DFT results

We ran DFT (r2SCAN) on ordered In0.2Al0.8P0.4Sb0.6 in #160 and found that its volume is 26.7 Å^3/atom. When zirconium oxide (ZrO2) in #62 is calculated with DFT (r2SCAN), the volume is 11.8 Å^3/atom. Experiment gives ZrO2 (P21/c) a volume of 11.73 Å³/atom (298 K, diffraction). When lanthanum copper nickel oxide (La4CuNiO8) in #12 is calculated with r2SCAN+U, the volume is 13.6 Å^3/atom. We ran DFT (r2SCAN) on the Cr-Co-Ir compound Cr5CoIr6 in #71 and found that its volume is 13.4 Å^3/atom. When cyclohexasulfur (S) (external pressure of 4 GPa) is calculated with r2SCAN+D3(BJ), the volume is 19.5 Å^3/atom. Experiment gives S (R-3) at ambient pressure a volume of 24.10 Å³/atom (diffraction). We ran DFT (r2SCAN) on samarium rhodium germanide (SmRhGe) in #62 and found that its volume is 19.4 Å^3/atom. We ran DFT (r2SCAN) on Pb3P4O13 in #1 and found that its volume is 14.0 Å^3/atom. In the lab, Pb3P4O13 (P-1) shows a volume of 13.81 Å³/atom (diffraction). We ran r2SCAN+rVV10 on Na2TmSbSe4 in #10 and found that its volume is 24.9 Å^3/atom. We ran DFT (r2SCAN) on thallium tungsten oxide (Tl6WO12) in #148 and found that its volume is 13.6 Å^3/atom. When ordered Y2Sn0.5Ge0.5Te in #119 is calculated with r2SCAN+rVV10, the volume is 28.5 Å^3/atom. When InAl3P3Sb in P3m1 is calculated with hybrid DFT (HSE06), the volume is 23.8 Å^3/atom. When the La-Pt-Al compound LaPt2Al4 in #62 is calculated with DFT (r2SCAN), the volume is 18.7 Å^3/atom. When CaAlBO4 in I-4 is calculated with DFT (r2SCAN), the volume is 11.6 Å^3/atom. Experiment gives CaAlBO4 (Ccc2) a volume of 12.89 Å³/atom (diffraction). When YAlC in Cmcm is calculated with r2SCAN+rVV10, the volume is 16.3 Å^3/atom. When NdSiBr in #164 is calculated with hybrid DFT (HSE06), the volume is 28.5 Å^3/atom. We ran DFT (r2SCAN) on the Zr-Ir-Bi compound ZrIrBi in #216 and found that its volume is 22.3 Å^3/atom.